Calculations on trigonal AuAs (#164) (on the lattice of PtAs) with LDA yield a calculated VBM–CBM gap of 0.00 eV. With r²SCAN+U, we obtain for monoclinic NiCo2SiO4 (#8) a calculated VBM–CBM gap of 0.12 eV. Calculations on rhombohedral LaFCl2 (#160) (+0.5% uniaxial strain along [1-100]) with rSCAN yield a calculated VBM–CBM gap of 4.76 eV. With GGA-PBEsol, we obtain for the (100) surface of Ta4Rh5 (I4/mmm) (12.6 Å film) a calculated VBM–CBM gap of 0.00 eV. With HSE, we obtain for LaRu2GeP (I4mm) a calculated VBM–CBM gap of 0.00 eV. Calculations on Pd8As2S (C2/m) with HSE yield a calculated VBM–CBM gap of 0.00 eV. Calculations on orthorhombic zinc diphosphide(100) surface (#33) (4.6 Å film) with HSE yield a calculated VBM–CBM gap of 2.27 eV. When bulk ZnP2 (P41212) is measured, the band gap is 2.18 eV (single crystal, 293 K). With HSE, we obtain for tetragonal MgIr2CoC (#123) a calculated VBM–CBM gap of 0.00 eV. Calculations on trigonal Hg3Sb2AsP3 (#157) with rVV10 yield a calculated VBM–CBM gap of 0.00 eV. Calculations on tetragonal Ba3PbCl8 (#139) with GW (G0W0 from HSE06) yield a calculated VBM–CBM gap of 7.13 eV. Calculations on monoclinic Mg2Ru2Ga3 (#12) with GGA-PBEsol yield a calculated VBM–CBM gap of 0.00 eV. Calculations on Zn2GeTe4 (C2) with HSE yield a calculated VBM–CBM gap of 0.79 eV. Calculations on monoclinic Rb2LiBO3 (#5) with r²SCAN yield a calculated VBM–CBM gap of 4.24 eV. With GGA-PBEsol, we obtain for cubic Rb3CoH6 (#225) (-1.2% biaxial strain in the (111) plane) a calculated VBM–CBM gap of 1.93 eV. With GW (G0W0 from r²SCAN), we obtain for monoclinic Ba2LaTaO6 (#12) a calculated VBM–CBM gap of 5.58 eV. With r²SCAN, we obtain for tetragonal Ir3Co4Rh (#99) (at 6 GPa) a calculated VBM–CBM gap of 0.00 eV.